DFT results

Rb2CuInCl6 (space group Fm-3m) | HSE06 | theoretical least direct gap 1.25 eV | theoretical band gap with spin-orbit coupling 1.24 eV | theoretical least direct gap with spin-orbit coupling 1.24 eV
Sr2YTaO6 (space group Fm-3m, No. 225) | HSE06 | theoretical least direct gap 5.05 eV | theoretical band gap with spin-orbit coupling 4.97 eV | theoretical least direct gap with spin-orbit coupling 4.97 eV [lab value: Sr2YTaO6 (P21/c): optical gap = 4.7 eV (at room temperature, from the onset of optical absorption), band gap = 4.7 eV (powder, diffuse reflectance)]
SrCaYBiO6 (space group P-4n2, No. 118) | HSE06 | theoretical least direct gap 3.96 eV | theoretical band gap with spin-orbit coupling 3.87 eV | theoretical least direct gap with spin-orbit coupling 4.00 eV
HoCl2F (space group Immm) | r²SCAN+rVV10 (remark: 4f levels left out) | theoretical least direct gap 5.03 eV
Ag2VF6 (space group P21/c) | HSE06 | theoretical least direct gap 3.17 eV
Rb2TeI4Br2 (space group C2/m, No. 12) | HSE06 | theoretical least direct gap 2.36 eV | theoretical band gap with spin-orbit coupling 1.89 eV | theoretical least direct gap with spin-orbit coupling 2.10 eV
Cs5TaO4Cl2 (space group Amm2, No. 38) | HSE06 | theoretical least direct gap 5.34 eV | theoretical band gap with spin-orbit coupling 5.33 eV | theoretical least direct gap with spin-orbit coupling 5.33 eV
CsTi2SbO6 (space group P2_1/m, No. 11) | r2SCAN | theoretical least direct gap 3.78 eV
CdZnSeS (space group P3m1, No. 156) | r²SCAN+rVV10 | theoretical least direct gap 1.25 eV [lab value: Cd0.5Zn0.5S0.5Se0.5 (wurtzite, P63mc): band gap = 2.43 eV (film, 300 K, optical transmission)]
K3V5O14 (space group P31m) | GW (G₀W₀@r²SCAN) | theoretical least direct gap 3.87 eV | quasiparticle weight at valence top 0.71 | quasiparticle weight at conduction bottom 0.71
Ba2HfF8 (space group Cm, No. 8) | r2SCAN | theoretical least direct gap 7.22 eV | theoretical band gap with spin-orbit coupling 7.19 eV
Rb2VSe3 (space group C2/m) | HSE06 | theoretical least direct gap 2.26 eV